DFT results

According to DFT (r2SCAN), Ca4NiGa3 (Pmm2) has a width of the energy range where the principal components of Re ε differ in sign of 0.00 eV and an absorptive part ε2 of the interband dielectric function averaged from 800 to 2500 nm of 29.
At the r2SCAN+U level, MgNiSiO4 (Pnma) shows an energy above hull (E_hull) of 0.0 meV atom⁻¹ and a volumetric mass density of 4.04 g/cm3.
According to r2SCAN+U, NiP3O9 (Pccn) has an electron occupation of the 3d subshell per nickel atom of 8.0, a centre of gravity of the occupied Ni 3d states with respect to the top of the valence band of -3.06 eV, an electron occupation of the 3p subshell per phosphorus atom of 1.1, a centre of gravity of the occupied P 3p states with respect to the top of the valence band of -5.97 eV, an electron occupation of the 2p subshell per oxygen atom of 5.0 and a centre of gravity of the occupied O 2p states with respect to the top of the valence band of -3.24 eV.
Experimentally, CaMgSi2O6 (C2/c) has a quadrupole coupling of 2.1 MHz (for Mg, for ²⁵Mg, by magic-angle-spinning NMR, on a powder). According to DFT (r2SCAN), calcium magnesium metasilicate (C2/c) has a size of the Mg NMR quadrupolar coupling CQ of 18.4 MHz, a Mg NQR frequency ν_NQR (highest line) of 5.52 MHz, a main component Vzz of the EFG tensor at Si of -3.64 ×10²¹ V/m² and a ηQ(Si) of 0.26.
At the DFT (r2SCAN) level, rubidium arsenate (Pnma) shows an electron occupation of the 4p subshell per rubidium atom of 6.0, a centre of gravity of the occupied Rb 4p states with respect to the top of the valence band of -9.17 eV, an electron occupation of the 4s subshell per arsenic atom of 0.5, a centre of gravity of the occupied As 4s states with respect to the top of the valence band of -6.98 eV, an electron occupation of the 4p subshell per arsenic atom of 1.2 and a centre of gravity of the occupied As 4p states with respect to the top of the valence band of -3.56 eV.
According to DFT (LDA), selenium monoxide (Ama2) has a computed E_gap of 0.48 eV.
At the DFT (r2SCAN) level, Sr2Ir2AlSi (P4mm) shows a L* of 73, an a* of 1, a colour coordinate b* of 12 and a C* value in CIELAB color space of 12.
According to DFT (r2SCAN), Mg6Zn2Ga (Immm) has a bulk modulus B0 of 49 GPa.